First-principles data

According to PET-OMat-S (machine-learned potential), a neutral Zn vacancy (next to 2 Ga and 1 Zn) in Ba3Zn4Ga2 in C2/m (27-atom cell, from the pure elements) has a formation energy E$_{f}$ of 0.7 eV.
According to r2SCAN+rVV10, Nd$_{2}$CaPo$_{4}$ in #10 (remark: 4f levels left out) has an energy above the convex hull of 38 meV atom⁻¹, a density ρ of 7.22 g/cm3 and a formation energy with SOC of -1.320 eV/atom.
According to r2SCAN+rVV10, In2Sn5Bi2 in C2/m has a total DOS at the Fermi energy calculated with SOC of 0.47 per eV per atom.
At the r2SCAN+rVV10 level, the (221) surface of BiBaO$_{3}$ in #221 shows a surface energy per unit area of 0.7 J/m².
At the r2SCAN+U level, VLaF$_{5}$ in #15 shows a G of 25.8 GPa, a Young's modulus E of 70.0 GPa, a transverse contraction ratio of 0.36, a density ρ of 4.01 g/cm3, an inverse volume compressibility of 80.5 GPa and an elastic anisotropy (universal index) of 7.8.
According to r2SCAN, YNi2RhB in P4/mmm has a logarithmic volume derivative of the magnetic moment of 5.40 and an inverse volume compressibility of 170 GPa.
At the r2SCAN with HSE06 band edges level, the F$_{\mathrm{O}}$ defect in Ti$_{3}$O$_{3}$N$_{2}$ in #8 (2a position, fractional coordinates 0.91, 0, 0.56, equilibrated with the crystal's decomposition phases) shows a defect formation energy at the valence band maximum (q = 0) of 0.92 eV.
According to PBEsol, GeTi$_{3}$O$_{8}$ in #10 has a hole eff. mass (directional harmonic avg.) of 1.966 m0.
According to rVV10, Mo$_{4}$Y$_{2}$O$_{15}$ in #14 has a formation energy of -2.6 eV/atom.
At the PET-OMat-S (machine-learned potential) level, ZnAuAg$_{3}$ in #15 shows a formation energy of -0.1 eV/atom.
According to r2SCAN+rVV10, Ag3Cr(NH3)6(CN)6·2H2O in P-1 has a root-mean-square displacement of carbon atoms along a at 298 K of 0.180 Å, a b-axis RMS displacement of C at 298 K of 0.195 Å, a root mean square atomic displacement (C, ∥ c, 298 K) of 0.181 Å, a root-mean-square displacement of oxygen atoms along a at 298 K of 0.213 Å, a b-axis RMS displacement of O at 298 K of 0.176 Å and a root mean square atomic displacement (O, ∥ c, 298 K) of 0.194 Å.
At the PBEsol level, MnNi in #123 shows an atomic volume of 11 A^3/atom. As measured, MnNi (P4/mmm) has a volume of 11.89 Å³/atom (diffraction).